Calculated properties

Crystal	Space group	System	Theory	Remark	Result	observed
tetragonal Cs2PtCl4F2	I4/mmm	-	r2SCAN+rVV10	-	electron effective mass 0.89 mₑ	-
2H-tungsten(IV) selenide	P6$_3$/mmc	sheared by +4.5% between the [11$\bar{2}$0] and [0001] axes	HSE06+D3	without LO-TO splitting	maximum zone-center phonon frequency (no LO-TO splitting) 323 cm⁻¹	unstrained WSe2 (P63/mmc): highest zone-centre phonon = 310 cm⁻¹ (resonant Raman scattering)
BaY(BO$_3$)$_2$	C2/c	-	DFT-r2SCAN	-	O 2p orbital occupancy per atom 4.9; occupied O 2p band center relative to the Fermi level -2.44 eV	-
Hf2ZrCo3	Cmmm	-	DFT-r2SCAN	-	interband ε$_2$ at 0.5 eV 22; interband ε$_2$ at 0.75 eV 22; interband ε$_2$ at 1 eV 19; interband ε$_2$ at 1.25 eV 14; interband ε$_2$ at 1.5 eV 11; interband ε$_2$ at 2 eV 15	-
Cu2B2SeS3	C2	N on Se's site, in the growth that favours it most	r2SCAN with HSE06 band edges	-	defect formation energy at mid-gap 2.10 eV	-
Sc2HPO	P3m1	-	r2SCAN+D4	-	magnetic moment per atom 0.0 μ_B/atom	-
GaP (110)/GaAs (110) interface	-	-	r2SCAN+rVV10	-	ideal work of separation 1.87 J m-2; shortest interatomic distance across the interface 2.37 Å; interface dipole potential 0.0866 eV	-
wurtzite aluminium arsenide	P6$_3$mc	(11$\bar{2}$0) face	r2SCAN+rVV10	-	E$_{surf}$ 0.9 J m-2	-
Sr$_2$Rh$_4$GaSn$_3$	P$\bar{4}$m2	-	DFT-r2SCAN	-	elastic tensor component C$_{11}$ 137 GPa; elastic tensor component C$_{12}$ 71.8 GPa; elastic tensor component C$_{13}$ 89.4 GPa; elastic tensor component C$_{33}$ 132 GPa; elastic tensor component C$_{44}$ 33.8 GPa; elastic tensor component C$_{66}$ 34.5 GPa	-
amorphous Mo52Ta26Ti22	-	-	DFT-r2SCAN	a learned potential made the glass; some cells are partly ordered	density 10.6 g/cc	-
Na$_3$Ba$_2$B$_6$O$_{12}$F	P6$_3$/m	-	r2SCAN shifted to the HSE06 gap	-	E$_{onset}$ (direct absorption, α = 1/μm) 7.12 eV; calculated energy difference ΔE (absorption onset minus band gap) 0.67 eV; E$_{onset}$ (direct absorption, α = 10/μm) 8.38 eV; α$_{direct}$ at λ = 589 nm 0.00 per μm; ideal PCE at 0.5 μm absorber thickness (direct transitions only) 0.0 %	-
Li$_2$Tl$_2$NpS$_4$	C2/m	-	DFT-r2SCAN	-	magnetic moment per atom 0.3 μ_B/atom	-